Q: What does AM05 give for Ti4AlC2Se in P-6m2?
A: The volume per atom is 13.3 Å³/atom.

Task: estimate the r²SCAN result for ZrTi2NiPd3As4 in Pm.
Answer: volume per atom 16.6 Å³/atom

Task: estimate the r²SCAN result for Y3Te2Se in P-3m1, No. 164.
Answer: volume per atom 27.4 Å³/atom

Q: What does r2SCAN+rVV10 give for Sr2Li3Br7 in Cmc2_1, No. 36?
A: The volume per atom is 29.5 Å³/atom.

Task: estimate the GGA-PBEsol result for Y4HfZrN6 in C2/m (-3.6% biaxial strain in the (001) plane).
Answer: volume per atom 12.5 Å³/atom

Q: What does MACE-MPA-0 (machine-learned potential) give for SnPbMgS3 in P3m1, No. 156?
A: The volume per atom is 23.4 Å³/atom.

Task: estimate the LDA result for Ta2S in Pbcm.
Answer: volume per atom 16.8 Å³/atom
Experimentally, Ta2S (Pbcm) has a volume of 17.35 Å³/atom (diffraction).

Q: What does HSE give for ScY3O6 in R-3, No. 148 (at p = 16 GPa)?
A: The volume per atom is 12.9 Å³/atom.

Q: What does r²SCAN give for RhCo2Ta in P4/mmm, No. 123?
A: The volume per atom is 12.9 Å³/atom.

Task: estimate the optB88-vdW result for NiLa3 in Pnma, No. 62.
Answer: volume per atom 29.7 Å³/atom

Task: estimate the r2SCAN+D3(BJ) result for MoTaS3Se in P3m1, No. 156.
Answer: volume per atom 19.3 Å³/atom

Q: What does r²SCAN give for AgGe2Te3 in C2/c, No. 15 ((010) plane strained biaxially by +2%)?
A: The volume per atom is 26.2 Å³/atom.

Task: estimate the BEEF-vdW result for AgCuMo6 in Pm-3, No. 200.
Answer: volume per atom 15.6 Å³/atom

Q: What does r²SCAN give for NbCu2TlS4 in Ama2, No. 40?
A: The volume per atom is 23.4 Å³/atom.

Task: estimate the r²SCAN result for HgO (mercury monoxide) in P6_3mc, No. 186.
Answer: volume per atom 17.1 Å³/atom
In the lab, HgO (Imm2) shows a volume of 16.13 Å³/atom (diffraction).

Task: estimate the MACE-MPA-0 (machine-learned potential) result for ordered Hf0.25Ti0.75O2 in C2/m, No. 12.
Answer: volume per atom 11.2 Å³/atom

Task: estimate the HSE result for KAsSe2 in Cc, No. 9.
Answer: volume per atom 33.5 Å³/atom
Measurements on KAsSe2 (P1) find a volume of 30.79 Å³/atom (diffraction).

Q: What does PET-OMat-S (machine-learned potential) give for Ag3CuS2 in R-3m?
A: The volume per atom is 24.9 Å³/atom.
Experimentally, Ag3CuS2 (I41/amd) has a volume of 18.41 Å³/atom (diffraction).

Task: estimate the MS1 result for TlRhTiMg in F-43m, No. 216.
Answer: volume per atom 16.9 Å³/atom

Task: estimate the rev-vdW-DF2 result for Bi2Sr2S5 in P-3m1, No. 164.
Answer: volume per atom 26.6 Å³/atom

Q: What does HSE give for GeSeS in I212121?
A: The volume per atom is 26.7 Å³/atom.

Q: What does HSE give for Al2Ge2O7 in C2/m, No. 12?
A: The volume per atom is 10.7 Å³/atom.
Measurements on Al2Ge2O7 (C2/c) find a volume of 11.39 Å³/atom (diffraction).

Q: What does r2SCAN+rVV10 give for SrCsAsSe4 in P2_1/m, No. 11?
A: The volume per atom is 32.7 Å³/atom.

Q: What does MACE-MPA-0 (machine-learned potential) give for AuAgIr2Ti8 in I4/mmm, No. 139?
A: The volume per atom is 16.3 Å³/atom.